With HISS, we obtain for HgNbI₄ (space group No. 12) a calculated band gap of 0.0 eV.

Calculations on NpPb₂CsCl₈ (space group No. 2) with HSE06 hybrid DFT yield a calculated band gap of 2.9 eV.

Calculations on Pd₂MnLi (space group No. 225) with r2SCAN meta-GGA yield a calculated band gap of 0.0 eV.

Calculations on LiBC (space group No. 194) with HSE06 hybrid DFT yield a calculated band gap of 1.6 eV.

Calculations on SmPm₂Li₃S₆ (space group No. 12) with HSE06 hybrid DFT (remark: 4f levels left out) yield a calculated band gap of 2.7 eV.

Calculations on AlCr₂ScO₆ (space group No. 146) (+1.6% uniaxial strain along [0001], other dimensions held) with DFT (PBEsol) yield a calculated band gap of 1.5 eV.

With HSE06 hybrid DFT, we obtain for Sc₂SeTe₂ (space group No. 166) a calculated band gap of 0.9 eV.

With GW (G₀W₀@r2SCAN), we obtain for Sr2PdO3 (space group Immm) a calculated band gap of 2.2 eV.

Calculations on Al₁₆Ga₇In₈AgO₄₈ (space group No. 1) with HSE06 hybrid DFT yield a calculated band gap of 2.7 eV.

With evGW0@r2SCAN, we obtain for AlGaInSb₃ (space group No. 8) (remark: doubtful: the k-mesh, or the interpolation on it, may be too coarse) a calculated band gap of 1.2 eV.

Calculations on SnGaSr₂As (space group No. 11) with HSE06 hybrid DFT yield a calculated band gap of 0.1 eV.

Calculations on ZrSe₅ (space group No. 63) with r2SCAN+rVV10 yield a calculated band gap of 0.0 eV.

With HSE06 hybrid DFT, we obtain for Mg2CuAlSe4 (space group I-42m) (+3% biaxial strain in the (100) plane) a calculated band gap of 2.6 eV.

With r2SCAN meta-GGA, we obtain for ZnNi₈Np₃ (space group No. 166) a calculated band gap of 0.0 eV.

With HSE06 hybrid DFT, we obtain for Sc2GeAt2 (space group R-3m) a calculated band gap of 0.4 eV.

Calculations on Ca3Ni8In4 (space group P63mc) with r2SCAN meta-GGA yield a calculated band gap of 0.0 eV.

With HSE06 hybrid DFT, we obtain for Be₃MgTeSe₃ (space group No. 31) a calculated band gap of 3.9 eV.

With G₀W₀@HSE06, we obtain for SmNaP₂S₆ (space group No. 14) (on the r2SCAN structure) (remark: 4f levels left out) a calculated band gap of 4.7 eV.

Calculations on Mo5Ge2Si3 (space group P4/mmm) with HSE12s yield a calculated band gap of 0.0 eV.

With WC, we obtain for AlCuRh₂ (space group No. 139) (on the lattice of Pt2CuAl) a calculated band gap of 0.0 eV.

Experimentally, GaN (P63mc) has a band gap of 3.4 eV (bulk). Calculations on GaN (space group No. 136) with HSE06 hybrid DFT yield a calculated band gap of 3.2 eV.

With r2SCAN+U+rVV10, we obtain for TiGa₂I₈ (space group No. 12) a calculated band gap of 1.4 eV.

Calculations on GaNaSiO₄ (space group No. 82) with DD-r2SCANH yield a calculated band gap of 8.3 eV.

Experimentally, CdS (phase not stated) has a band gap of 2.4 eV (bulk crystal). With HSE06 hybrid DFT, we obtain for CdS (space group No. 186) a calculated band gap of 2.2 eV.

Calculations on Pt₄Mo (space group No. 87) (+2.4% biaxial strain in the (001) plane, other dimensions held) with r2SCAN meta-GGA yield a calculated band gap of 0.0 eV.

Calculations on ScBi₂S₄Br (space group No. 12) with HSE06 hybrid DFT yield a calculated band gap of 2.5 eV.

Calculations on C₂₀H₂₈Br₂O₄ (space group No. 14) with DD-r2SCANH yield a calculated band gap of 6.7 eV.

Calculations on HfMn3Li8 (space group P3m1) with r2SCAN meta-GGA (remark: not the ground state) yield a calculated band gap of 0.0 eV.

Experimentally, Gd2SiO5 (P21/c) has a band gap of 5.95 eV. Calculations on Gd2SiO5 (space group P21/c) with HSE06 hybrid DFT yield a calculated band gap of 6.5 eV.

Calculations on InRb₃P₂ (space group No. 72) with HSE06 hybrid DFT yield a calculated band gap of 1.3 eV.

Calculations on NiTeS (space group No. 31) with HSE06 hybrid DFT yield a calculated band gap of 0.8 eV.

Calculations on CaPuPd2P2 (space group P-3m1) with HSE06 hybrid DFT yield a calculated band gap of 0.0 eV.